r2SCAN+rVV10 gives rhombohedral Cs7Tl2Bi3Sb6 (R3m, No. 160) a calculated lowest direct bandgap of 0.41 eV.
r2SCAN+rVV10 predicts that LiBiI4 (P2/c) has a calculated lowest direct bandgap of 2.76 eV.
GGA-PBE predicts that monoclinic Gd6S11 (C2, No. 5) has a calculated lowest direct bandgap of 0.86 eV.
r2SCAN+U gives rhombohedral CrCl2 (R-3, No. 148) a calculated lowest direct bandgap of 2.16 eV.
HSE gives AlSe (Pnnm) a calculated lowest direct bandgap of 2.35 eV.
HSE predicts that tetragonal KCdSb (P4/nmm, No. 129) has a calculated lowest direct bandgap of 0.34 eV.
HSE gives KBiP2Se6 (P21) a calculated lowest direct bandgap of 2.64 eV.
r²SCAN predicts that tetragonal Na2Mn2OS2 (I4/mmm, No. 139) has a calculated lowest direct bandgap of 1.96 eV.
HSE gives wurtzite ZnS (P63mc) a calculated lowest direct bandgap of 3.44 eV. In experiments on it, the band gap is 3.91 eV (2H, 2 K, gap at Gamma).
HSE predicts that tetragonal SnF4 (I4/mmm, No. 139) has a calculated lowest direct bandgap of 5.86 eV.
HSE predicts that orthorhombic BaMgF4 (Cmc21, No. 36) has a calculated lowest direct bandgap of 9.33 eV. When it is measured, the optical gap is 9.5 eV (absorption onset from transmission and excitation spectra).
HSE predicts that orthorhombic Ag3TaS4 (Pmn21, No. 31) has a calculated lowest direct bandgap of 2.63 eV.
HSE gives orthorhombic PaO2Br (Cmcm, No. 63) a calculated lowest direct bandgap of 3.88 eV.
HSE predicts that hexagonal La2O3 (P-3m1, No. 164) has a calculated lowest direct bandgap of 5.40 eV, a calculated density of 6.63 g/cc and an E_compound − E_competing phases of 19 meV per atom. Experimentally, it has a density of 6500 kg/m³. Experimentally, La2O3 (C-form, Ia-3) has an optical gap of 5.6 eV (film, onset of strong absorption, UV absorption edge).
r²SCAN predicts that monoclinic Sr2Mn2As2O (P21/m, No. 11) has a calculated lowest direct bandgap of 0.82 eV.
HSE gives monoclinic TlAgS (P21/m, No. 11) a calculated lowest direct bandgap of 1.64 eV.
r²SCAN predicts that cubic NaCu3CrS4 (P-43m, No. 215) has a calculated lowest direct bandgap of 0.69 eV.
r2SCAN+U predicts that hexagonal BaFeBO4 (P63, No. 173) has a calculated lowest direct bandgap of 3.11 eV.
HSE06+D3 gives tetragonal Ba3Lu2Au2O5 (I4/mmm, No. 139) a calculated lowest direct bandgap of 2.72 eV, a calculated density of 8.80 g/cc and an E_compound − E_competing phases of 59 meV per atom.
HSE predicts that PbIBr (Pnma) has a calculated lowest direct bandgap of 3.45 eV.
HSE predicts that tetragonal KGaCl4 (I-4, No. 82) has a calculated lowest direct bandgap of 6.07 eV.
HSE predicts that hexagonal Sr10V6O25 (P-6, No. 174) has a calculated lowest direct bandgap of 3.55 eV.
r2SCANh gives orthorhombic CaCdHf2O6 (Pmn21, No. 31) a calculated lowest direct bandgap of 4.82 eV, a calculated band gap with SOC of 4.79 eV, a calculated density of 8.04 g/cc and an E_compound − E_competing phases of 10 meV per atom.
HSE predicts that monoclinic Sr2As2O2Se3 (C2, No. 5) has a calculated lowest direct bandgap of 2.67 eV.